Simulation summary

When tetragonal HgBeS$_{2}$ (space group I$\bar{4}$2d, no. 122) is calculated with r²SCAN, the bulk modulus B is 76 GPa. When rhombohedral Sc$_{4}$NiPd$_{2}$ (space group R$\bar{3}$m, no. 166) is calculated with r²SCAN, the real permittivity ε′ at 633 nm is -3.6 and the imaginary part of the dielectric function at 633 nm is 9.8. When an In vacancy in rhombohedral ordered In$_{1.5}$Ga$_{0.5}$O$_{3}$ (space group R$\bar{3}$, no. 148) is calculated with r2SCAN with HSE06 band edges, the ZPL (e⁻ capture at q = +1) is 1.64 eV and the classical energy barrier to non-radiative electron capture by the defect in charge state +1 is 0.00 eV. When triclinic AgGeH$_{2}$F$_{8}$ (space group P$\bar{1}$, no. 2) is calculated with r2SCAN+rVV10, the average volume per atom is 11 Å³/atom. We ran r²SCAN on tetragonal Ti$_{4}$Ru$_{5}$Zn (space group P4/mmm, no. 123) and found that its plasma frequency is 4.7 eV, its root mean square electron velocity on the Fermi surface is 0.53 ×10⁶ m/s, its spin-summed density of states at the Fermi energy is 0.43 per eV per atom, its electron-phonon interaction constant λ$_{el}$-ph is 0.29, its transport electron-phonon coupling constant is 0.26 and its λ$_{tr}$-weighted median phonon energy is 19 meV. When amorphous indium gallium zinc oxide (In$_{0.53}$Ga$_{0.27}$Zn$_{0.2}$O$_{1.4}$) is calculated with r2SCAN+rVV10 (remark: a learned potential made the glass), the ρ is 6.246 g/cm^3, the E is 111.825 GPa, the avg. CN of cations is 5.081, the average bond distance is 2.066 Å and the E$_{form}$ is -1.801 eV/atom. We ran SCAN+rVV10 on the (101) surface of Ca5Ga (space group P4/mmm) (10.9 Å film) and found that its vacuum work function is 2.9 eV. We ran r2SCAN+rVV10 with HSE06 band edges on a LuIr$_{2}$(111) (Fd$\bar{3}$m) contact to alumina(01$\bar{1}$2) (R$\bar{3}$c) (remark: this method failed a lab check: a barrier's change between two metals on one substrate) and found that its n-type SBH is 3.69 eV and its p-type SBH is 4.50 eV. We ran PBEsol on a neutral interstitial H atom in xieite (FeCr$_{2}$O$_{4}$) (42-atom host supercell) and found that its DOS within ~0.4 eV of E$_{F}$ is 0.462 states/eV per atom, its spin polarisation of the electronic states near the Fermi level is -0.43 %, its net magnetic moment of the simulation cell (spin only) is 0.360 Bohr magnetons and its maximum site-projected spin moment is 3.301 Bohr magnetons. We ran r²SCAN on orthorhombic Sr$_{3}$Ir$_{4}$Si$_{4}$ (space group Immm, no. 71) and found that its bare plasma frequency ω$_{pl}$ is 3.25 eV, its Fermi velocity v$_{F}$ (rms) is 5.25 ×10⁵ m/s, its ρ$_{0}$ × λ is 26.7 ×10⁻¹⁶ Ω m², its minimum plasma energy ħω_p is 2.00 eV, its largest principal plasma frequency is 4.65 eV and its electrical resistivity times electron mean free path (ρ·λ) for transport along the best axis is 14.4 ×10⁻¹⁶ Ω m². In experiments on ZrHg3 (Pm-3m), the volume is 20.79 Å³/atom (diffraction). When cubic ZrHg$_{3}$ (space group Pm$\bar{3}$m, no. 221) is calculated with r²SCAN, the average volume per atom is 21 Å³/atom. When a terbium(10$\bar{1}$0) (P6$_{3}$/mmc) contact to barium orthostannate (001) (I4/mmm) is calculated with r2SCAN+rVV10 with HSE06 band edges (remark: this method failed a lab check: a barrier's change between two metals on one substrate; 4f levels left out), the n-type SBH is 0.155 eV and the p-type SBH is 4.27 eV.